Calculations on cubic AlTa in Pm-3m, #221 with r2SCAN yield a mean atomic volume of 16.5 Å³ per atom.
Calculations on sphalerite-type CdSe with PBEsol yield a mean atomic volume of 28.2 Å³ per atom. Measurements on CdSe (P63mc) find a volume of 28.05 Å³/atom (diffraction).
With r2SCAN+D4, we obtain for RhTeCl in C2/m a mean atomic volume of 23.5 Å³ per atom.
With PET-MAD-S 1.6 (machine-learned potential), we obtain for rutile SnO2 in P42/mnm, #136 (under biaxial strain of -2.4% in the (001) plane) a mean atomic volume of 11.7 Å³ per atom. In the lab, unstrained SnO2 (P42/mnm) shows a volume of 11.97 Å³/atom (diffraction).